Simulation summary

Task: estimate the r²SCAN result for tetragonal lithium tellurate (Li2TeO4) (space group P4122, no. 91).
Answer: cell volume per atom 10.8 Å³/atom
In the lab, Li2TeO4 (P4122) shows a volume of 10.82 Å³/atom (diffraction).

Q: What does r²SCAN give for tetragonal Ba3Y intermetallic (space group P4/mmm, no. 123)?
A: The cell volume per atom is 54.4 Å³/atom.

Q: What does r²SCAN+D3(BJ) give for Ti3Zn2Cd (space group Cmmm)?
A: The cell volume per atom is 16.1 Å³/atom.

Task: estimate the r²SCAN result for hexagonal Y3PdNiCuSi3 (space group P-6, no. 174) (ε_biax = +2.4% in the (0001) plane).
Answer: cell volume per atom 18.1 Å³/atom

Q: What does r²SCAN give for tetragonal Rb5AuO2Te (space group P4/mmm, no. 123)?
A: The cell volume per atom is 34.0 Å³/atom.

Q: What does r²SCAN+U give for T′-phase samarium cuprate?
A: The cell volume per atom is 13.1 Å³/atom.

Task: estimate the r²SCAN+rVV10 result for monoclinic lead tin selenide (PbSnSe2) (space group P21/m, no. 11).
Answer: cell volume per atom 27.5 Å³/atom

Task: estimate the r²SCAN+U result for orthorhombic hafnium titanium oxide (HfTi2O6) (space group Pbcn, no. 60).
Answer: cell volume per atom 10.5 Å³/atom

Q: What does r²SCAN+D3(BJ) give for monoclinic Cd3Bi2S2Cl8 (space group C2/m, no. 12)?
A: The cell volume per atom is 26.0 Å³/atom.

Q: What does r²SCAN+rVV10 give for trigonal barium lead magnesium bromide (BaPbMgBr6) (space group P-31c, no. 163)?
A: The cell volume per atom is 35.1 Å³/atom.

Q: What does r²SCAN give for Eu2TiF8 (space group C2/m)?
A: The cell volume per atom is 14.6 Å³/atom.

Task: estimate the r²SCAN+rVV10 result for monoclinic lanthanum tungsten oxide (LaWO5) (space group P21/c, no. 14).
Answer: cell volume per atom 15.9 Å³/atom

Task: estimate the r²SCAN result for omeiite (OsAs2).
Answer: cell volume per atom 17.1 Å³/atom
Measurements on OsAs2 (Pnnm) find a volume of 16.66 Å³/atom (298 K, diffraction).

Q: What does TM give for Li2SrSnTe2Se2 (space group Fmm2)?
A: The cell volume per atom is 27.4 Å³/atom.

Q: What does r²SCAN give for InAlGa2P3As (space group Pm)?
A: The cell volume per atom is 22.2 Å³/atom.

Q: What does r²SCAN give for orthorhombic RhPt2Cu intermetallic (space group Cmmm, no. 65)?
A: The cell volume per atom is 14.0 Å³/atom.

Q: What does r²SCAN give for tetragonal MnPd2Zn intermetallic (space group P4/mmm, no. 123)?
A: The cell volume per atom is 14.5 Å³/atom.

Q: What does r²SCAN give for Sc2SeP (space group R-3m)?
A: The cell volume per atom is 19.6 Å³/atom.

Task: estimate the PET-OMat-S (machine-learned potential) result for cubic palladium nickel sulfide (PdNi3S4) (space group P-43m, no. 215).
Answer: cell volume per atom 16.6 Å³/atom

Task: estimate the r²SCAN+U result for CoAl2TiO6 (space group R3).
Answer: cell volume per atom 9.4 Å³/atom

Task: estimate the r²SCAN result for Sr9Mo7O24 (space group R-3).
Answer: cell volume per atom 13.1 Å³/atom

Q: What does r²SCAN give for tetragonal WPt3 intermetallic (space group I4/mmm, no. 139)?
A: The cell volume per atom is 15.2 Å³/atom.

Task: estimate the LAK result for tetragonal ordered Zr0.5Ti0.5PtSi (space group P-4m2, no. 115) (ε_biax = -1.5% in the (001) plane).
Answer: cell volume per atom 18.0 Å³/atom

Task: estimate the r²SCAN result for trigonal yttrium aluminum thorium nitride (Y10Al3Th4N12) (space group P-3m1, no. 164).
Answer: cell volume per atom 16.7 Å³/atom

Task: estimate the GGA-PBEsol result for orthorhombic ordered Mg0.25Cd0.75Se0.25Te0.75 (space group Pmm2, no. 25) (+2% strain applied along the [010] axis).
Answer: cell volume per atom 32.3 Å³/atom

Task: estimate the GGA-PBEsol result for monoclinic Ta3Nb3As3Sb2P (space group C2, no. 5) (at a pressure of 2 GPa).
Answer: cell volume per atom 17.8 Å³/atom

Q: What does SevenNet-l3i5 (machine-learned potential) give for cubic CrAu3 intermetallic (space group Pm-3m, no. 221)?
A: The cell volume per atom is 17.6 Å³/atom.

Q: What does r²SCAN give for orthorhombic titanium oxide (Ti4O) (space group Pmmm, no. 47)?
A: The cell volume per atom is 14.1 Å³/atom.

Task: estimate the r²SCAN result for tetragonal AlBN2 (space group I-42d, no. 122).
Answer: cell volume per atom 8.0 Å³/atom

Task: estimate the r²SCAN+rVV10 result for trigonal Pb5Sb2S8 (space group P-3m1, no. 164).
Answer: cell volume per atom 25.5 Å³/atom

Task: estimate the HSE06+D3 result for trigonal thorium ditelluride (ThTe2) (space group P-3m1, no. 164).
Answer: cell volume per atom 36.9 Å³/atom

Task: estimate the r²SCAN result for orthorhombic cadmium zinc sulfide (Cd2ZnS3) (space group Imm2, no. 44).
Answer: cell volume per atom 23.3 Å³/atom